Task: estimate the r²SCAN+rVV10 result for TeClF3 [P4_1].
Answer: calculated E_g^dir (with SOC) 4.14 eV

Q: What does r²SCAN give for ScPtF7 [P2_1/c]?
A: The calculated E_g^dir (with SOC) is 2.58 eV.

Task: estimate the r²SCAN result for TaSeO5 [P1].
Answer: calculated E_g^dir (with SOC) 3.77 eV

Task: estimate the r²SCAN+rVV10 result for C12H12Br2HgN2 [P-1].
Answer: calculated E_g^dir (with SOC) 2.56 eV

Q: What does r²SCAN+rVV10 give for UCdPb2S6 [R3]?
A: The calculated E_g^dir (with SOC) is 0.85 eV.

Q: What does r²SCAN+rVV10 give for Ba5SiSb2 [Pnma]?
A: The calculated E_g^dir (with SOC) is 0.75 eV.

Task: estimate the r²SCAN+rVV10 result for LaTlK2Cl6 [P2_1/c].
Answer: calculated E_g^dir (with SOC) 4.31 eV

Q: What does r²SCAN+rVV10 give for TaTe2Br6 [P-1]?
A: The calculated E_g^dir (with SOC) is 1.05 eV.

Task: estimate the r²SCAN+rVV10 result for CaRbSb [P4/nmm].
Answer: calculated E_g^dir (with SOC) 2.10 eV

Q: What does r²SCAN+rVV10 give for P2TeO7 [P-1]?
A: The calculated E_g^dir (with SOC) is 4.49 eV.

Q: What does r²SCAN give for Ge2Ta2O7 [Cmc2_1]?
A: The calculated E_g^dir (with SOC) is 2.73 eV.

Q: What does r²SCAN+rVV10 give for GaTe [C2/m]?
A: The calculated E_g^dir (with SOC) is 1.02 eV.
Measurements on GaTe (P63/mmc) find a smallest direct gap of 1.45 eV (film, optical transmission).

Q: What does r²SCAN+rVV10 give for GaSiTe3 [P-31m]?
A: The calculated E_g^dir (with SOC) is 0.32 eV.

Task: estimate the r²SCAN result for Cs3SbF6 [R3].
Answer: calculated E_g^dir (with SOC) 5.07 eV